Simulation summary

Q: What does r²SCAN+rVV10 give for the (10-12) surface of cinnabar-type HgSe (P3221) (ending in Se over Hg)?
A: The outward displacement of the outermost Se atoms relative to the slab centre is 0.75 Å.

Q: What does PBEsol give for Sr2PtCoSi2 (P-4m2) (+1.6% biaxial strain in the (001) plane, other dimensions held)?
A: The electronic DOS in a window of about ±0.2 eV centered on the Fermi energy is 0.638 states/eV per atom and the average in-plane stress (tensile positive) is 1.665 GPa.

Q: What does r2SCAN give for a (100) slab of Sr₃Zn₃In (#63) (outermost layer Sr₃Zn₃In, subsurface Sr₃Zn₃In)?
A: The surface energy per unit area is 0.70 J/m².

Q: What does r²SCAN+rVV10 give for Ge₁₈Te₆₆Se₁₆ glass (at.%) (remark: a learned potential made the glass)?
A: The mass density (ρ) is 5.21 g cm⁻³.

Q: What does r2SCAN give for CaTiWO₆ (#163)?
A: The cohesive energy with SOC is 6.45 eV per atom.

Task: estimate the r²SCAN+rVV10 result for Rb₆H₂ICl₃ (#12).
Answer: calculated band gap 3.76 eV

Task: estimate the r2SCAN result for KNiU₂S₄ (#63).
Answer: calculated E_g^SOC 0.00 eV

Q: What does r2SCAN give for AgPdSnS₄ (#74)?
A: The E_form is -0.37 eV per atom.

Task: estimate the r²SCAN with HSE06 band edges result for Li on Cd's site in MgCd2ZnO4 (Imma) (site 4a at 0 0 0) (remark: further charges may be stable).
Answer: (+1/-1) CTL below the CBM 1.75 eV

Task: estimate the HSE06 result for CuGe₂P₃ (#44) (in the unit cell of CuGe₂As₃).
Answer: calculated band gap 0.00 eV
When unstrained CuGe2P3 (phase not stated) is measured, the band gap is 0.9 eV (298 K).

Q: What does HSE06+D3 give for an isolated sheet of Zr₃S₃Se₂Te (#8) (layer count 1)?
A: The surface electron affinity χ is 4.91 eV.

Q: What does PBEsol give for Sc₂TeS (#160)?
A: The atomic volume is 20.3 A^3/atom.

Q: What does r²SCAN+SOC give for valence-band holes in CaAl₂O₄ (monocalcium aluminate) (#14) (remark: The holes are so heavy that they may hop rather than move in bands, which the calculation assumes)?
A: The Seebeck coefficient at 900 K and a carrier concentration of 1e+18 cm⁻³ is 880 uV/K, the Seebeck coefficient at 900 K and a carrier concentration of 1e+19 cm⁻³ is 682 uV/K, the Seebeck coefficient at 900 K and a carrier concentration of 1e+20 cm⁻³ is 483 uV/K and the Seebeck coefficient at 900 K and a carrier concentration of 1e+21 cm⁻³ is 287 uV/K.

Task: estimate the r2SCAN result for CaPt3Al6 (P21/m).
Answer: width of the energy range where the principal components of Re ε differ in sign 0.00 eV and interband ε_2 averaged over 800–2500 nm 30

Task: estimate the r²SCAN+rVV10 result for C6H5NS4 (P21/c).
Answer: calculated band gap 2.33 eV

Q: What does HSE06 give for Clᵢ diffusion in WSe₂ (tungsten diselenide) (#194) (bulk 2H, q=-1) (remark: r2SCAN's barrier changed by -0.29 eV from the smaller supercell to the larger, so it may not be converged in the cell's size)?
A: The migration energy for two-dimensional diffusion in the (0 0 1) plane is 1.71 eV.

Q: What does QSGW give for AgIn3As2Se2 (P-4m2)?
A: The calculated band gap is 0.64 eV.

Task: estimate the HSE06 result for CoPt (#164).
Answer: magnetic moment per atom 1.23 μ_B/atom
Experimentally, CoPt (L1_0, P4/mmm) has a saturation moment per atom of 0.95 μB (sample only partially ordered, neutron diffraction).

Task: estimate the r²SCAN+rVV10 result for GeTe (germanium telluride) (#63).
Answer: calculated band gap 0.00 eV
In experiments on GeTe (amorphous), the optical gap is 0.7 eV (amorphous).

Q: What does r2SCAN give for BaScAl (P4/nmm)?
A: The calculated density is 3.476 g cm⁻³, the mean nearest-neighbour (NN) spacing is 3.153 Å, the unit-cell edge length a is 5.046 Å, the unit-cell edge length c is 7.854 Å and the ⟨d⟩ from the Al site to its 4 NNs is 2.925 Å.

Q: What does r2SCAN give for SrAl₂C₂ (#164) (absolute temperature 600 K)?
A: The lattice contribution to the thermal conductivity parallel to a is 11 W/m-K, the κ_lat (b axis) is 11 W/m-K and the lattice part of the thermal conductivity along c is 5.9 W/m-K.

Task: estimate the r2SCAN result for SrPdCu₂Ga (#44).
Answer: Bader volume averaged over Sr sites 18.2 Å³, Bader volume averaged over Pd sites 22.1 Å³, Bader volume averaged over Cu sites 17.4 Å³ and Bader volume averaged over Ga sites 18.3 Å³

Q: What does r2SCAN give for Mn₂Co₄GaSi (#166) (remark: metallic, and in good metals electrons carry most of the heat)?
A: The B/G is 1.84, the longitudinal acoustic velocity is 6.74 km s⁻¹, the sound velocity v_T (shear mode) is 3.79 km s⁻¹, the mean sound speed is 4.21 km s⁻¹, the Debye temperature T_D is 562 K and the minimum lattice thermal conductivity κ_min is 1.6 W/m-K.

Task: estimate the rev-vdW-DF2 result for SeO₂ (selenium dioxide) (#19) (under 1 GPa).
Answer: atomic volume 13.9 A^3/atom
As measured, SeO2 (P42/mbc) at ambient pressure has a volume of 14.65 Å³/atom (173 K, diffraction).